Simulation summary

When Li₆TeS₂ in I4/mmm, tetragonal is calculated with r2SCAN, the energy above hull (E_hull) is 38 meV/atom, the cohesive energy is 3.33 eV/atom, the D_calc is 2.43 g cm⁻³ and the formation enthalpy with spin-orbit coupling is -1.365 eV/atom.
We ran MACE-MPA-0 (machine-learned potential) on Ir₆RuZr in P4/mmm, tetragonal and found that its lowest optical phonon frequency at Γ (imaginary shown as negative) is 102.6 cm-1.
When PuBaCsBr₆ in P3̄1c, trigonal is calculated with r²SCAN+U, the unsigned quadrupole coupling constant (QCC) of Ba is 23.5 MHz, the highest zero-field quadrupole resonance frequency of the Ba nuclei is 11.8 MHz, the EFG tensor eigenvalue Vzz for Br is 7.90 ×10²¹ V/m², the EFG asymmetry (Br) is 0.67, the unsigned quadrupole coupling constant (QCC) of Br is 59.0 MHz and the highest zero-field quadrupole resonance frequency of the Br nuclei is 31.6 MHz.
We ran r2SCAN on AuIn in P63/mmc and found that its reflectance at 450 nm is 77 %, its reflectance at 550 nm is 76 %, its reflectance at 633 nm is 78 % and its reflectance at 650 nm is 77 %.
When interstitial H in GaAl3Sb4 in P-43m is calculated with r²SCAN+rVV10 with HSE06 band edges, the E_ZPL (hole capture, initial charge 0) is 0.87 eV, the relaxation energy E_rel (hole capture, initial charge 0) is 0.23 eV, the ⟨ħω⟩ (h⁺ capture, initial q = 0) is 161 meV, the classical barrier ΔEb for non-radiative hole capture in the 0 charge state is 0.44 eV, the free-to-bound emission peak (radiative hole capture, initial q = 0) is 0.64 eV and the emission FWHM at 300 K for hole capture in charge state 0 is 0.46 eV.
When V2IrPd in P4/mmm is calculated with r2SCAN, the electron occupation of the 3d subshell per vanadium atom is 3.8, the vanadium 3d band centre (filled states only, Fermi level at zero) is -1.86 eV, the electron occupation of the 5d subshell per iridium atom is 7.9, the iridium 5d band centre (filled states only, Fermi level at zero) is -3.67 eV, the electron occupation of the 4d subshell per palladium atom is 9.2 and the palladium 4d band centre (filled states only, Fermi level at zero) is -3.77 eV.
We ran r²SCAN+rVV10 shifted to the HSE06 gap on PaPdF₆ in P1̄, triclinic and found that its computed absorption threshold measured from the band-gap energy is 0.08 eV, its absorption threshold for vertical transitions at α = 10 μm⁻¹ is 2.55 eV, its absorption coefficient at 589 nm from direct transitions is 1.4 per μm and its η_max of an ideal 0.5 μm thick solar cell (direct transitions only) is 18.9 %.
When a neutral vacancy on the Mg sublattice in Zn₂MgS₂Te in P3m1, trigonal (54-atom supercell) is calculated with r2SCAN (remark: doubtful: the moment doesn't fit the electron count, so bands are partly filled on this k-mesh), the net spin magnetization integrated over the cell is 0.997 Bohr magnetons and the maximum spin magnetic moment on a single atom is 0.084 Bohr magnetons.
When TiSrN₂ in P4/nmm, tetragonal is calculated with r2SCAN, the linear pressure coefficient of Eg is -7.3 meV/GPa, the computed band gap volume deformation potential is 0.94 eV, the computed hydrostatic deformation potential of the lowest direct gap (dE/d ln V) is 0.94 eV and the bulk modulus B is 129 GPa.
We ran r2SCAN on Y2Ni2In3 in C2/m and found that its electron occupation of the 5p subshell per indium atom is 2.4 and its indium 5p band centre (filled states only, Fermi level at zero) is -2.90 eV.
We ran r2SCAN on Ga₁₀PtSr₃O₂₀ in C2/m, monoclinic and found that its energy above hull (E_hull) is 0.0 meV/atom, its cohesive energy is 5.04 eV/atom, its D_calc is 5.55 g cm⁻³ and its formation enthalpy with spin-orbit coupling is -2.208 eV/atom.
When Ru₂MnSb in R3̄m, rhombohedral is calculated with PBEsol+DMFT, the largest local d moment surviving at long times in the paramagnet is 3.670 Bohr magnetons and the largest instantaneous d-electron local moment is 3.809 Bohr magnetons.
We ran r²SCAN+rVV10 on TcBiO₅ in P1̄, triclinic and found that its area-normalized exfoliation energy is 20.2 meV/Å².
When In₂₀Ge₂₄Te₅₆ glass is calculated with r²SCAN+rVV10 (remark: a learned potential made the glass; this method failed its lab check; its conductivities tend to be low), the Allen-Feldman thermal conductivity at 100 K is 0.144 W/(m K), the Allen-Feldman thermal conductivity at 150 K is 0.150 W/(m K), the Allen-Feldman thermal conductivity at 200 K is 0.153 W/(m K), the Allen-Feldman thermal conductivity at 250 K is 0.154 W/(m K), the Allen-Feldman thermal conductivity at 400 K is 0.155 W/(m K) and the Allen-Feldman thermal conductivity at 500 K is 0.156 W/(m K).
When Mg₃Li₂Si₂ in R3m, rhombohedral is calculated with r2SCAN, the electron effective mass for density of states calculations is 0.72 m_0, the effective density of states in the conduction band at 300 K is 1.5e+19 cm^-3, the gap to the next-higher conduction band is 0.54 eV, the hole effective mass is 0.37 m_0, the hole density-of-states effective mass is 1.6 m_0 and the hole effective density of states (Nv) at 300 K is 5.3e+19 cm^-3.
We ran PET-OMat-S (machine-learned potential) on RuO₂ in P4₂/mnm, tetragonal (-2.25% (001) biaxial strain, out-of-plane dimension fixed) and found that its lowest optical phonon frequency at Γ (imaginary shown as negative) is 200.4 cm-1.
We ran r2SCAN on Sn₆Ag₄Ba in P6̄m2, hexagonal and found that its formation energy per atom is -0.1 eV/atom.
We ran r2SCAN on ZnPtZr in Cmcm, orthorhombic and found that its second-order elastic constant C11 is 231 GPa, its second-order elastic constant C12 is 144 GPa, its second-order elastic constant C13 is 111 GPa, its second-order elastic constant C22 is 201 GPa, its second-order elastic constant C23 is 139 GPa and its second-order elastic constant C33 is 243 GPa.
When Pd₂MnZn₂O₈ in C2/m, monoclinic is calculated with r2SCAN, the bulk modulus B is 152 GPa.
We ran r²SCAN+rVV10 on MoSbOF₉ in P2₁/c, monoclinic and found that its frequency of the highest phonon mode is 1097 cm-1, its highest longitudinal-optic mode frequency at the Brillouin zone centre is 1097 cm-1, its average phonon frequency is 327 cm-1, its Debye temp. (from avg. phonon frequency) is 627 K, its widest phononic band gap is 306 cm-1 and its zero-point energy is 60.8 meV/atom.
When ZnGaAl6 in P4/mmm is calculated with r2SCAN, the spectral extent of optical hyperbolicity is 0.00 eV and the average interband ε₂ between 800 and 2500 nm is 59.
We ran r²SCAN+rVV10 with HSE06 band edges on a Zn-on-Bi antisite in Bi₂ZnBa₂ in Ibam, orthorhombic and found that its number of unpaired electrons per defect of charge 0 is 1 and its number of unpaired electrons per defect of charge -1 is 0.00.
When CoGeF6 in R-3 is calculated with r²SCAN+U and HSE06, the highest polar longitudinal optical phonon frequency is 691 cm-1.
When TaTl₃S₄ in I4̄3m, cubic (geometry: r2SCAN-rVV10) is calculated with QSGW with the vertex, the computed electronic band gap is 3.8 eV. Experiment gives TaTl3S4 (I-43m) a band gap of 2.7 eV (optical absorption edge).